DFT results

We ran r2SCAN meta-GGA on monoclinic Y₅ScN₆ in C2/m (at 600 K) and found that its lattice thermal conductivity κ_L is 3.8 W/(m K), its isotopically pure κ_ph is 3.8 W/(m K), its polycrystalline lattice thermal conductivity (100 nm grain size) is 3.1 W/(m K), its thermal diffusivity due to phonons is 1.4 mm²/s, its C_V per unit volume is 2.78 MJ/(m³ K) and its heat-capacity-weighted anharmonic linewidth (% of frequency) is 7.2.

We ran HSE06 hybrid DFT on hexagonal FeGe and found that its cell volume per atom is 15.6 Å³/atom. In the lab, FeGe (P213) shows a volume of 12.89 Å³/atom (diffraction).

When CrVS3 in P-1 is calculated with r2SCAN meta-GGA, the cell volume per atom is 17.3 Å³/atom.

We ran r2SCAN meta-GGA on hexagonal CaMgSi in P6̄2m and found that its hole effective mass in the ab plane is 0.70 m₀ and its effective mass of holes in the c direction is 0.12 m₀.

When tetragonal GeTe₂ in I4̄2d is calculated with HSE06 hybrid DFT, the calculated band gap E_g is 0.79 eV. Experimentally, GeTe2 (phase not stated) has an optical gap of 0.84 eV (film, annealed at 80 °C, partly crystallised, Tauc plot).

When cubic Mn₁₅Ni₁₆Sn in Fm3̄m is calculated with r2SCAN meta-GGA, the ρ_calc is 7.73 g cm⁻³, the formation energy with respect to competing phases is 17 meV/atom, the E_coh is 4.21 eV per atom and the electronic density of states at the Fermi level N(E_F) is 0.64 per eV per atom.

When orthorhombic BiCuSF₂ in Cmcm is calculated with r2SCAN + spin-orbit coupling, the Seebeck coefficient S_a of the undoped material at 900 K is -622 uV/K, the undoped b-axis Seebeck coefficient at 900 K is -905 uV/K and the Seebeck coefficient along c at zero doping and T = 900 K is 160 uV/K.

We ran r2SCAN meta-GGA on Pb2CdSe2Te in Immm and found that its cell volume per atom is 28.9 Å³/atom.